r2SCAN gives RbAlO2 in Fd-3m a mean atomic volume of 16.1 A^3/atom. When it is measured, the volume is 15.47 Å³/atom (diffraction).
r2SCAN predicts that Ti3Au2Ga3 in Immm has a mean atomic volume of 16.2 A^3/atom.
r2SCAN predicts that Ba4Ag3Al in Pmm2 has a mean atomic volume of 36.9 A^3/atom.
r2SCAN+rVV10 predicts that GaTeBr in Cmc21 has a mean atomic volume of 30.9 A^3/atom.
r2SCAN+D3(BJ)-ATM predicts that Ag2CuAl4 in Imm2 has a mean atomic volume of 15.3 A^3/atom.
HSE06 predicts that RuSi4P4 in P1 has a mean atomic volume of 16.6 A^3/atom.
r2SCAN gives Ta5Zn in P4/mmm a mean atomic volume of 17.3 A^3/atom.
r2SCAN predicts that Pd5SnAs2 in Immm has a mean atomic volume of 17.0 A^3/atom.
r2SCAN gives Ti7B3 in P2_1/m a mean atomic volume of 13.3 A^3/atom.
r2SCAN+rVV10 gives PbMgSn2Cl8 in P2/m a mean atomic volume of 28.1 A^3/atom.
PBEsol gives Sr2Zr3O8 in C2/m (at 8 GPa) a mean atomic volume of 14.2 A^3/atom.
r2SCAN predicts that La2BiH3 in C2/m has a mean atomic volume of 19.4 A^3/atom.